| Formula | Space group | observed | Functional | Bulk modulus [GPa] |
|---|---|---|---|---|
| Ta3Pt4 | I4/mmm | - | DFT-r2SCAN | 258 |
| AgCd2AlTe4 | I-42m, No. 121 | - | r²SCAN+rVV10 | 46 |
| Ca3Pt8Au | R3m, No. 160 | - | DFT-r2SCAN | 156 |
| InGa7Sb8 | F-43m, No. 216 | - | r²SCAN+rVV10 | 54 |
| Cr2Ru3Al | P-3m1, No. 164 | - | DFT-r2SCAN | 226 |
| Cd4FeOSe4 | I-4, No. 82 | - | DFT-PBEsol | 61 |
| Ra2SrBr6 | P-62m, No. 189 | - | DFT-PBEsol | 33 |
| In3Ir4Sb3Te6 | R3 | - | DFT-r2SCAN | 88 |
| Zr3Ti2Ni3 | P6_3/mcm, No. 193 | - | DFT-r2SCAN | 135 |
| D019 Mn3Ga | P6_3/mmc, No. 194 | - | MACE-MPA-0 (machine-learned potential) | 83 |
| B20-type MnGe | - | bulk modulus = 106 GPa (cubic B20, powder, neutron diffraction under pressure) | DFT-r2SCAN | 78 |
| monoclinic V2O3 | - | V2O3 (R-3c): bulk modulus = 173.5 GPa | r²SCAN+U | 216 |
| Ba2PtSb2 | C2/m, No. 12 | - | r²SCAN+rVV10 | 46 |
| Zr4CN3 | Pmmm, No. 47 | - | PET-OMAD-S (machine-learned potential) | 232 |
| Rb4Fe2O5 | C2/c, No. 15 | - | r²SCAN+U | 39 |
| Cr4Tc2NiAl2B6 | Cmmm, No. 65 | - | DFT-PBEsol | 261 |
| Mn2VSe3 | P2_1/m, No. 11 | - | r²SCAN+rVV10 | 27 |
| VMn3Co4 | I4/mmm, No. 139 | - | DFT-r2SCAN | 178 |
| Mo3ReO12 | P31m | - | r²SCAN+U | 123 |
| Sc4Ru3In | P4/mmm, No. 123 | - | DFT-r2SCAN | 129 |
| KBaFeWO5F | C2 | - | r²SCAN+U | 113 |
| NbCoPd4 | Amm2, No. 38 | - | DFT-r2SCAN | 192 |
| BaSrCuO2Se | I4/mmm, No. 139 | - | DFT-PBEsol | 69 |
| ZrFe5 | P6/mmm, No. 191 | - | DFT-r2SCAN | 152 |